TlIrBaH6 (space group F-43m)
functional: r2SCAN meta-GGA
E_form: -0.43 eV atom⁻¹

Ta9B3As5Te2 (space group P3m1)
functional: r²SCAN+rVV10
theoretical density: 11.83 g/cm³
energy above the lowest-energy combination of other phases: 23 meV atom⁻¹
cohesive energy (E_coh): 6.69 eV atom⁻¹
N(EF): 0.26 per eV per atom

LiMnPd2O6 (space group C2/m)
functional: r²SCAN+U
E_form: -1.19 eV atom⁻¹

D023 Al3Hf, Sc atom occupying a Hf lattice site, 1 in every 10 substituted
functional: DFT (PBEsol)
remark: doubtful: it includes the strain energy of another functional's geometry
substitutional energy: -0.18 eV

WVCS (space group R3m)
functional: r2SCAN meta-GGA
E_form: -0.41 eV atom⁻¹

Mg2CdZnS4 (space group I-42m), -2.4% biaxial strain in the (001) plane
functional: DFT-LDA
energy relative to the unstrained structure: 4.910 meV atom⁻¹
average of the two in-plane principal stresses (tension taken as positive): -1.629 GPa

Be3SrP3 (space group Pm-3n)
functional: DFT (PBEsol)
E_form: -0.53 eV atom⁻¹

Pd2RaP2 (space group P4/mmm)
functional: r2SCAN meta-GGA
E_form: -0.84 eV atom⁻¹

K2SiF6 (space group P-3m1)
functional: DFT (PBEsol)
volume per atom: 13.6 Å^3/atom
measured: K2SiF6 (Fm-3m): volume 14.99 Å³/atom (diffraction)

Ru3ULa2 (space group P6_3/mmc)
functional: r2SCAN meta-GGA
volume per atom: 21.0 Å^3/atom

AgK4F5 (space group Immm)
functional: HSE06 hybrid DFT
magnetization M: 0.00 Bohr magnetons per atom

CdGeSiO5 (space group C2/c)
functional: HSE06 hybrid DFT
calculated bandgap energy: 4.54 eV

WTaS2Se2, 2D sheet
functional: DFT (PBEsol)
remark: doubtful
workfunction: 5.58 eV

Al7Os3Y2Si2 (space group Cmcm)
functional: a learned potential, quasi-harmonic to first order, on a structure that the potential relaxed and DFT didn't
thermal expansion coefficient along the c axis at 300 K from a machine-learned potential: 6.5 ppm/°C

Pt2Si (space group I4/mmm), +1.5% uniaxial strain along [100]
functional: vdW-DF-C09
density of electronic states g(E) within roughly 0.2 eV on either side of the Fermi level: 0.252 states/eV per atom
average band velocity magnitude at EF: 10.53 10⁵ m/s
energy relative to the unstrained structure: 1.565 meV atom⁻¹
axial stress under uniaxial loading (tensile positive): 2.014 GPa

1T-TiSe2, with -3.6% equibiaxial strain applied parallel to (0001)
functional: PBE+D3(BJ)
density of electronic states g(E) within roughly 0.4 eV on either side of the Fermi level: 0.352 states/eV per atom

In8CuAg3 (space group C222), -2.4% uniaxial deformation along [100]
functional: r2SCAN meta-GGA
volume per atom: 21.6 Å^3/atom

S18Cl2 (space group C2)
functional: r²SCAN+D4
theoretical density: 2.02 g/cm³
energy above the lowest-energy combination of other phases: 47 meV atom⁻¹

RbClO4 (space group I41/amd)
functional: HSE06 hybrid DFT
calculated bandgap energy: 7.65 eV

hP16-WB3 (space group P6_3/mmc), interstitial H atom
functional: r2SCAN meta-GGA
binding energy of a single interstitial H atom: -1.26 eV
effective volume of one added hydrogen atom: 2.0 Å3
net spin moment change of the simulation cell after inserting one hydrogen atom: 0.00 μ_B

AlCs2BS4 (space group P-1)
functional: r2SCAN meta-GGA
E_form: -1.23 eV atom⁻¹

wurtzite AlN (space group P63mc), +1.5% uniaxial strain along [11-20]
functional: PBEsol on HSE06 bands + spin-orbit coupling
directionally averaged electron mobility at 300 K: 777.8 cm² V⁻¹ s⁻¹
longitudinal electron mobility (parallel to stress, 300 K): 924.0 cm² V⁻¹ s⁻¹
average electron mobility perpendicular to the stress at 300 K: 704.8 cm² V⁻¹ s⁻¹
μp at 300 K (isotropic average): 72.84 cm² V⁻¹ s⁻¹
300 K mobility of holes in the loading direction: 31.93 cm² V⁻¹ s⁻¹
μp (⊥ stress, avg., 300 K): 93.30 cm² V⁻¹ s⁻¹
measured: unstrained AlN (P63mc): electron mobility 426 cm²/(V s), hole mobility 14 cm²/(V s) (298 K)

Zr2BeSi3 (space group P-6m2)
functional: r2SCAN meta-GGA
E_form: -0.49 eV atom⁻¹

Au2Ni3Ti (space group R3m)
functional: r2SCAN meta-GGA
modulus of elasticity in shear: 63 GPa
E-modulus: 170 GPa

Au2SnIn (space group P3m1)
functional: DFT-LDA
average band velocity magnitude at EF: 10.17 10⁵ m/s

PtPo2I6 (space group P-1)
functional: r²SCAN+rVV10
E_form: -0.19 eV atom⁻¹

Fe3ZnC (space group Pm-3m)
functional: DFT (PBE)
largest local moment: 1.34 μ_B
magnetic polarization J: 0.89 T
modulus of the electron spin polarization P(EF): 85 %
energy of the lowest non-ferromagnetic order relative to the ferromagnetic state: 49 meV per magnetic atom

γ-TeO2 (space group P212121)
functional: r²SCAN+rVV10
calculated bandgap energy: 3.62 eV
measured: TeO2 (P41212): band gap 3.58 eV (powder, 295 K, diffuse reflectance)

FeMnAs2 (space group C2/m)
functional: r2SCAN meta-GGA
theoretical density: 6.74 g/cm³
energy above the lowest-energy combination of other phases: 46 meV atom⁻¹
cohesive energy (E_coh): 3.64 eV atom⁻¹
N(EF): 0.59 per eV per atom

ordered Al0.75In0.25P (space group P-43m)
functional: PET-OMAD-S (machine-learned potential)
modulus of rigidity (Hill average): 37.51 GPa
VRH-averaged elastic modulus E: 97.06 GPa
Γ-point frequency of the computational cell's topmost phonon branch: 420.0 cm-1
alloy formation enthalpy from the F-43m parent compounds InP and AlP: 9.761 meV atom⁻¹
ν (Hill average): 0.294
Vickers hardness (empirical model): 5.664 GPa

CrAl2Se2S2 (space group C2/m)
functional: r²SCAN+rVV10
largest local moment: 3.47 μ_B
magnetic polarization J: 0.00 T
energy of the lowest non-ferromagnetic order relative to the ferromagnetic state: -1 meV per magnetic atom

Ra2SbI (space group R-3m)
functional: HSE06 hybrid DFT
calculated bandgap energy: 1.68 eV